Computed values

DD-RSH-CAM run on Rb2InBiCl6 [R3] finished: computed band gap = 3.56 eV
DFT-r2SCAN run on monoclinic BaHfBi₂O₈ [C2/m] (remark: doubtful: two programs disagree under PBEsol) finished: computed band gap = 0.96 eV
DFT-r2SCAN run on trigonal chromium sesquiselenide [P3̄1c], (0001) in-plane biaxial strain of +2% finished: computed band gap = 0.00 eV
DFT-HSE06 run on monoclinic Ca₂Gd₂NiMnO₈ [Cm] finished: computed band gap = 2.79 eV
DFT-HSE06 run on tetragonal Tl₂PbCl₂F₂ [I4/mmm] finished: computed band gap = 3.46 eV
DFT-HSE06 run on tetragonal SrCuPF [P4/nmm], cell parameters taken from SrCuAsF finished: computed band gap = 0.00 eV
DFT-HSE06 run on tetragonal Ce₄Y₂O₁₁ [P4̄m2] finished: computed band gap = 3.50 eV
HSEsol run on tetragonal Ti₂Nb₂N₃ [I4/mmm], cell parameters taken from Ti₂Mo₂N₃ finished: computed band gap = 0.00 eV
DFT-HSE06 run on monoclinic SrCuScSe₃ [P2₁/m] finished: computed band gap = 1.30 eV
DFT-HSE06 run on monoclinic Gd₃Bi₂O₈ [Cm] finished: computed band gap = 0.69 eV
DFT-r2SCAN run on orthorhombic calcium titanium trioxide [Pbcm] finished: computed band gap = 2.98 eV; vs experiment: CaTiO3 (Pnma): band gap = 3.24 eV (powder, diffuse reflectance)
DFT-HSE06 run on rhombohedral MoRu₄Co [R3], (0001) in-plane biaxial strain of -0.8% finished: computed band gap = 0.00 eV